| compound | symmetry | system | method | volume [Å³/atom] | experiment |
|---|---|---|---|---|---|
| B2 CaO | - | at p = 4 GPa | rigid-ion Morse (force field) | 11.6 | CaO (Fm-3m) at ambient pressure: volume = 13.95 Å³/atom (298 K, diffraction) |
| NaLiHgTe2 | C2/m | - | r2SCAN+rVV10 | 29.3 | - |
| Cd3MgS2Se2 | Cmmm | under uniaxial strain of +1% in the [010] direction | r2SCAN | 21.3 | - |
| PdPt3S8 | R-3m | - | r2SCAN+rVV10 | 19.8 | - |